DFT results

Crystal; Symmetry; System; Method; Remark; Result; experiment
Ti8ON4; P-4m2; -; DFT (r2SCAN); metallic, and in good metals electrons carry most of the heat; "κ_e (Wiedemann–Franz, 300 K) 8.6 W/(m·K); K/G 2.42; compressional wave velocity 8.08 km s⁻¹; speed of sound (transverse waves) 4.17 km s⁻¹; mean acoustic wave velocity 4.67 km s⁻¹; θ_D 616 K; minimum lattice thermal conductivity κ_min 1.8 W/(m·K)"; -
Fr3ZnF6; Fm-3m; -; DFT (r2SCAN); -; V/N 22 Å³ per atom; -
HoPO4; I41/amd; -; AM05, Reuss's bound, as under hydrostatic pressure; -; bulk modulus 142 GPa; bulk modulus = 152 GPa (zircon, single crystal, 300 K, high-pressure single-crystal XRD)
KIn2TaCl8; P-1; -; r²SCAN+rVV10; -; "theoretical lowest direct bandgap 1.12 eV; theoretical electronic band gap E_g with SOC included 0.84 eV"; -
Ti8TaWCo6; I4/mmm; -; DFT (PBEsol); -; V/N 14 Å³ per atom; -
CaFe2O4-type BaEr2O4; -; -; DFT (r2SCAN); 4f levels left out; "convex hull distance ΔE_hull 0.0 meV atom⁻¹; theoretical density 8.40 g/cc"; -
Ca2HfZrO6; P21/c; Zr vacancy; r²SCAN with HSE06 band edges; -; "number of singly occupied orbitals in the +4 charge state 0.00; number of singly occupied orbitals in the +2 charge state 0.00; number of singly occupied orbitals in the +1 charge state 1; number of singly occupied orbitals in the 0 charge state 0.00; number of singly occupied orbitals in the -3 charge state 1; number of singly occupied orbitals in the -4 charge state 0.00"; -
CsB3O5; P2_12_12_1; -; r²SCAN with spin–orbit coupling; -; band gap E_g including spin-orbit coupling (r2SCAN) 6.13 eV; optical gap = 7.42 eV (absorption edge)
ordered Si0.875Sn0.125; I-42m; -; r²SCAN0; -; V/N 21 Å³ per atom; -
Ta8Nb2Au; C2/m; -; DFT (r2SCAN); -; "colour parameter L* 80; a* 2; yellowness (b*) 8; CIELAB chroma 8"; -
TeSe4; Cc; -; DFT (r2SCAN); -; E_g (r2SCAN, no SOC) 0.82 eV; Te0.2Se0.8 (alloy, P3121): band gap = 1.53 eV (film, transmittance and reflectance)
C21H17NO; P21; -; r²SCAN+rVV10; -; "principal EFG component V_zz at the O site -13.5 ×10²¹ V/m²; asymmetry parameter η of the O EFG tensor 0.39; absolute value of eQV_zz/h at the oxygen nucleus 8.38 MHz; position of the highest-frequency peak in the oxygen NQR spectrum 2.45 MHz; principal EFG component V_zz at the N site -8.53 ×10²¹ V/m²; asymmetry parameter η of the N EFG tensor 0.11"; -
Ca2ZnO2Br2; C2/m; -; r²SCAN+D3(BJ)-ATM; -; "min. optical phonon freq. at Γ (imag. as negative) 65.74 cm-1; mean electronic dielectric constant ε_∞ 3.713; n_avg (long-wavelength limit, mean over directions) 1.927"; -
WRu3; I4/mmm; -; DFT (r2SCAN); metallic, and in good metals electrons carry most of the heat; "K/G 1.91; compressional wave velocity 6.28 km s⁻¹; speed of sound (transverse waves) 3.49 km s⁻¹; mean acoustic wave velocity 3.88 km s⁻¹; θ_D 479 K; minimum lattice thermal conductivity κ_min 1.3 W/(m·K)"; -
BaGd2ZnO5; Pnma; -; DFT (r2SCAN); -; cohesion energy 5.95 eV/atom; -
In4GeSe4; Pa-3; Ag at an interstitial site; the study of a defect (r²SCAN, against HSE06's band edges); -; "formation energy of the defect with the Fermi level at mid-gap, under growth conditions that favour it 0.44 eV; interstitial E_f at E_F = E_g/2 (elemental chemical potential) 0.44 eV"; -
Ba3Au2Al9; Immm; -; DFT (r2SCAN); -; "electron occupation of the 5p subshell per barium atom 5.9; barium 5p band centre (filled states only, Fermi level at zero) -13.86 eV; electron occupation of the 5d subshell per gold atom 9.6; gold 5d band centre (filled states only, Fermi level at zero) -5.85 eV; electron occupation of the 3p subshell per aluminum atom 2.5; aluminum 3p band centre (filled states only, Fermi level at zero) -3.16 eV"; -
bilayer VBr2; -; -; r²SCAN+rVV10; this method failed a lab check: normal stiffness; normal stiffness K_n 42.2 GPa/nm; -
SiGe; P-6m2; +1.2% shear strain between [0001] and [11-20]; hybrid DFT (HSE06); -; "theoretical smallest direct gap 1.273 eV; strain-induced change in total energy 0.512 meV atom⁻¹; shear stress component 0.640 GPa"; -
BaMgSnTe3; P21/m; -; r²SCAN+rVV10; -; "theoretical lowest direct bandgap 1.89 eV; theoretical electronic band gap E_g with SOC included 1.69 eV"; -
ZnTe; P63mc; Zn on Te's site, site 2b at 1/3 2/3 0.22, in the growth that favours it most; r²SCAN+rVV10 with HSE06 band edges; -; energy of defect formation with the Fermi level at the gap centre 2.53 eV; -
Sn4GeSe6; Cc; -; r²SCAN+rVV10; -; formation enthalpy -0.3 eV/atom; -
NiWO4; P2/c; at 300 K; r²SCAN+U; -; "lattice thermal conductivity 9.2 W/(m·K); isotopically pure κ_ph 9.3 W/(m·K); polycrystalline lattice thermal conductivity (100 nm grain size) 6.0 W/(m·K); phonon thermal diffusivity 3.2 mm²/s; C_V per unit volume 2.84 MJ/(m³ K); heat-capacity-weighted anharmonic phonon linewidth as a percentage of frequency 1.6"; -
Dy7Ir2Te2; Imm2; -; DFT (r2SCAN); -; "partial DOS of Dy 5d states at E_F per eV and Dy atom 0.70; partial DOS of Ir 5d states at E_F per eV and Ir atom 0.22; partial DOS of Te 5s states at E_F per eV and Te atom 0.008; partial DOS of Te 5p states at E_F per eV and Te atom 0.049"; -
monoclinic ZrO2; -; substitutional Mg impurity at the Zr site; hybrid DFT (HSE06); the host may rearrange around Mg_Zr(+1); net spin magnetic moment m_s at defect charge +1 1 Bohr magnetons; -
Ag3CuPd2Sn2; Amm2; -; DFT (PBEsol); -; elastic-constant Debye temperature T_D 233.5 K; -
cubic BaO(100) with a tetragonal LiOH(001) overlayer; -; -; r²SCAN+rVV10; -; "W_sep 0.654 J m⁻²; shortest distance across the interface 1.62 Å; interface dipole potential step ΔV -0.404 eV"; -
BaLaAuS3; Cmcm; holes in the valence band; r²SCAN with spin–orbit coupling; -; "thermopower S with 1e+18 carriers/cm³ at 600 K 645 uV/K; thermopower S with 1e+19 carriers/cm³ at 600 K 448 uV/K; thermopower S with 1e+20 carriers/cm³ at 600 K 263 uV/K; thermopower S with 1e+21 carriers/cm³ at 600 K 130 uV/K"; -
ordered Sn0.1875Ge0.1875Si0.625; Cm; neutral vacancy on the Sn sublattice (next to 3 Ge and 1 Sn), 32 atoms per supercell, pure elements as reference; DFT (r2SCAN); -; E_form 2.3 eV; -
Pt3O8; R-3; +1% (0001) biaxial strain; DFT-LDA; -; "density of states within about 0.4 eV of the Fermi energy 0.623 states/eV per atom; strain-induced change in total energy 2.270 meV atom⁻¹; average in-plane stress (tensile positive) 3.116 GPa"; -
Zr2CoP; Amm2; -; DFT (r2SCAN); -; formation enthalpy -0.9 eV/atom; -
RuRh3; Pm-3m; -; DFT (PBEsol); -; "polycrystalline P-wave velocity 6.696 km s⁻¹; polycrystalline shear wave velocity 3.906 km s⁻¹; elastic-constant Debye temperature T_D 542.4 K"; Rh0.75Ru0.25 (alloy, Fm-3m): Debye temperature = 396.9 K (calorimetric, from 1.4 to 4.2 K data, low-temperature specific heat)